Computed values

| Compound | Space group | System | Method | Remark | Volume per atom [Å³/atom] | experiment |
|---|---|---|---|---|---|---|
| AlTi2N | C2/m | - | SG4 | - | 13.0 | - |
| SnTiO3 | I4/m | - | r²SCAN | - | 14.4 | - |
| TaBiBa2O6 | R-3 | no spin | r²SCAN | - | 15.8 | - |
| Os5Sc15C19 | P-1 | - | r²SCAN+rVV10 | - | 11.8 | - |
| ordered AlP0.6Sb0.4 | I-4m2 | - | PET-OMAD-S (machine-learned potential) | - | 23.6 | - |
| AgRh6Co | P4/mmm | - | GGA-PBEsol | not the ground state | 13.6 | - |
| KCd(OCN)3 | Pnma | - | r²SCAN | - | 15.4 | - |
| PtNiCo2N | P4/mmm | - | r²SCAN | - | 10.9 | - |
| Na2EuZnSb2 | Pmc21 | - | r²SCAN+rVV10 | - | 26.7 | - |
| Ir5RuV2 | Amm2 | - | r²SCAN | - | 13.7 | - |
| Ga2InP2Sb | Imm2 | - | PET-OMAD-S (machine-learned potential) | - | 24.2 | - |
| Be8Co4Sc | I4/mmm | - | r²SCAN | - | 9.6 | - |
| Hg2AgBSe4 | I-4 | - | optPBE-vdW | - | 25.4 | - |
| Zn2PtNi | Fm-3m | - | r²SCAN | - | 13.0 | - |
| ordered BiOI0.75Cl0.25 | Amm2 | - | r²SCAN+rVV10 | - | 23.5 | - |
| TiZrCr | Imma | - | MACE-MPA-0 (machine-learned potential) | - | 17.1 | - |
| Ba2MgAg4Ge3 | P-4m2 | - | r²SCAN | - | 23.6 | - |
| Sc10Ge3Te3 | P-62m | - | r²SCAN | - | 21.3 | - |
| GaAlZnSe4 | I-4 | - | DFT-LDA | - | 22.7 | - |
| Cs4OAt2 | I4/mmm | - | r²SCAN+rVV10 | - | 46.9 | - |
| Bi2Sn12CdIr11Ni2 | P-3m1 | - | r²SCAN | - | 20.0 | - |
| Sc6Ba2Te9 | P-62m | - | r²SCAN | - | 31.8 | - |
| C18H16Cl2N4Pd | P-1 | - | PET-OMat-S+D3(BJ) (machine-learned potential) | - | 10.5 | volume 10.83 Å³/atom (293 K, diffraction) |
| SrZrO3 (SZO) | Cmcm | at 7.5 GPa | r²SCAN | - | 13.4 | SrZrO3 (Pnma) at ambient pressure: volume 13.79 Å³/atom (diffraction) |